DFT results

formula & symmetry & system & functional & result & measured \\
\hline
Ti$_2$FePdBi$_2$ & I-42d & at 2.5 GPa & HSE & calculated smallest direct gap 1.153 eV & - \\
elpasolite K$_2$LiAlF$_6$ & - & - & HSE & calculated smallest direct gap 10.27 eV & - \\
beta-NaN$_3$ & - & - & QSGW & calculated smallest direct gap 8.665 eV & - \\
Fr$_2$CaZnI$_6$ & P-3m1 & - & DD-r2SCANH & calculated smallest direct gap 4.288 eV & - \\
Cu$_2$SnCl$_6$ & R-3 & - & HSE06+D3 & calculated smallest direct gap 2.312 eV & - \\
ScAlN$_2$ & Pmmn & -1.5% uniaxial strain along [100] & BLYP & calculated smallest direct gap 1.001 eV & - \\
MgZnSi$_2$O$_6$ & C2/c & - & r2SCAN+rVV10 & calculated smallest direct gap 4.856 eV & - \\
LiCdTeI & R3m & on the lattice of LiMgTeI & DD-RSH-CAM & calculated smallest direct gap 2.864 eV & - \\
SrLu2HfO6 & R-3 & - & HSE & calculated smallest direct gap 5.715 eV; hole mass (harmonic mean over directions) 3.175 m_e & - \\
CuScS$_2$ & I-42d & - & DD-PBE0 & calculated smallest direct gap 2.288 eV & CuScS2 (P3m1): smallest direct gap = 2.3 eV (optical absorption) \\
BaSiF6 & Fm-3m & - & DD-PBE0 & calculated smallest direct gap 13.48 eV & - \\
Mg2CaI6 & C2/m & - & rVV10 & calculated smallest direct gap 3.144 eV & - \\
C$_{12}$H$_{14}$Cl$_2$N$_2$O$_8$ & P-1 & at 3 GPa & r2SCAN+rVV10 & calculated smallest direct gap 3.712 eV & - \\
ScGaAlN$_3$ & P3m1 & +5.4% shear strain between [0001] and [11-20] & GW (G₀W₀@PBE) & calculated smallest direct gap 3.127 eV & - \\
CaBe2P2 & P-3m1 & on the lattice of SrBe2P2 & r²SCAN & calculated smallest direct gap 1.542 eV & - \\
Cd3Zn2Te5 & Cm & (010) surface, 4.5 Å film & HSE & calculated smallest direct gap 2.894 eV & Zn0.40Cd0.60Te (alloy, F-43m): band gap = 1.84 eV (film, 4.5 K, exciton photoluminescence plus binding energy) \\